{"compound": "CaZr(BO3)2", "space_group": "R-3", "method": "DFT-r2SCAN", "ρ [g/cc]": 3.64, "decomposition energy ΔEd (compound minus competing phases) [meV atom⁻¹]": 9, "cohesive energy [eV/atom]": 6.89}
{"compound": "Cu(OH)Cl", "space_group": "P21/c", "observed": "bulk modulus = 49.2 GPa (monoclinic Phase-I, powder, 300 K, high-pressure synchrotron XRD)", "method": "r2SCAN+rVV10", "B0 [GPa]": 52}
{"compound": "trigonal ordered Ta0.75Nb0.25V2", "space_group": "#156", "method": "DFT-r2SCAN", "B0 [GPa]": 207}
{"compound": "rhombohedral CdCl2(0001) covered by trigonal SnSe2(0001)", "method": "r2SCAN+rVV10 with HSE06 band edges", "hole barrier from SnSe2 into CdCl2 [eV]": 2.35, "electron barrier from CdCl2 into SnSe2 [eV]": -1.24}
{"compound": "monoclinic CuTiTeO6", "space_group": "#15", "method": "DFT-r2SCAN", "bulk-to-shear modulus ratio": 1.89, "speed of longitudinal sound waves [km s⁻¹]": 5.31, "transverse elastic wave velocity vt [km s⁻¹]": 2.96, "vm [km s⁻¹]": 3.29, "TD [K]": 437, "minimal lattice thermal conductivity (k_min) [W/mK]": 1.2}
{"compound": "orthorhombic Ti5Ru6Zn", "space_group": "#71", "system": "99Ru Mössbauer spectrum", "method": "DFT-r2SCAN", "mean IS (vs. metallic Ru) [mm/s]": -0.07}
{"compound": "monoclinic NH4V(NH3)O(PO4)", "space_group": "#4", "method": "r2SCAN+U+rVV10", "centroid of the V-projected phonon DOS [cm^-1]": 341, "centroid of the P-projected phonon DOS [cm^-1]": 635, "centroid of the O-projected phonon DOS [cm^-1]": 485, "centroid of the N-projected phonon DOS [cm^-1]": 619, "centroid of the H-projected phonon DOS [cm^-1]": 1746}
{"compound": "hexagonal CaRh6Sn3Si", "space_group": "#187", "method": "DFT-r2SCAN", "Rh 4d orbital occupancy per atom": 8.5, "centroid of the occupied Rh 4d PDOS (EF = 0) [eV]": -2.37, "Sn 5s orbital occupancy per atom": 1.4, "centroid of the occupied Sn 5s PDOS (EF = 0) [eV]": -7.93, "Sn 5p orbital occupancy per atom": 2.7, "centroid of the occupied Sn 5p PDOS (EF = 0) [eV]": -3.36}
{"compound": "Sn2ZnN", "space_group": "C2/m", "method": "PET-MAD-S 1.6 (machine-learned potential)", "polycrystalline shear modulus in the Voigt-Reuss-Hill approximation [GPa]": 17.05, "polycrystalline Young's modulus (Hill) [GPa]": 47.09, "isotropic Poisson ratio (VRH)": 0.381, "polycrystalline longitudinal sound velocity [km s⁻¹]": 3.485, "polycrystalline shear wave velocity [km s⁻¹]": 1.527, "Debye temperature ΘD from the average sound velocity [K]": 195.9}
{"compound": "Tm(OH)2Cl", "space_group": "P21/m", "system": "(100) surface, ending in O over H", "method": "r2SCAN+rVV10", "surface relaxation Δz of the outer O atoms (relative to the slab center, outward positive) [Å]": -0.01}
{"compound": "BaNiAtO6", "space_group": "C2", "system": "at 600 K", "method": "r2SCAN+U", "lattice thermal conductivity κL of an individual 100 nm crystallite along the a axis [W/mK]": 2.2, "lattice thermal conductivity along the b axis within a single 100 nm grain [W/mK]": 2.0, "lattice thermal conductivity along the c axis within a single 100 nm grain [W/mK]": 1.3}
{"compound": "BaGa3", "space_group": "P63/mmc", "method": "DFT-r2SCAN", "volume-normalised absorption cross-section of a small spherical particle in water over 400–700 nm [μm²/μm³]": 12, "volume-normalised absorption cross-section of a small spherical particle in water over 700–1350 nm [μm²/μm³]": 4.7}
{"compound": "monoclinic La4YN4", "space_group": "#12", "method": "DFT-r2SCAN", "elastic stiffness C46 [GPa]": 3.5}
{"compound": "rhombohedral Sc2Zn16Sn", "space_group": "#160", "method": "DFT-r2SCAN", "R(450 nm) [%]": 68, "R(550 nm) [%]": 61, "R(633 nm) [%]": 60, "R(650 nm) [%]": 60}
{"compound": "AlPO4", "space_group": "I-4", "observed": "AlPO4 (phase not stated): formation enthalpy = -1733.8 kJ/mol (single crystal, 298 K)", "method": "r2SCAN+rVV10", "ΔHf [eV/atom]": -2.87}
{"compound": "Tl2CuCdCl6", "space_group": "I4/m", "method": "r2SCAN+rVV10 shifted to the HSE06 gap", "long-wavelength refractive index": 2.08, "high-frequency dielectric constant": 4.31, "index of refraction at 589 nm": 2.30, "Δn(λ → ∞)": 0.123, "birefringence Δn at 589 nm": 0.255, "photon energy hν at the 1 per micron onset of direct absorption [eV]": 2.21}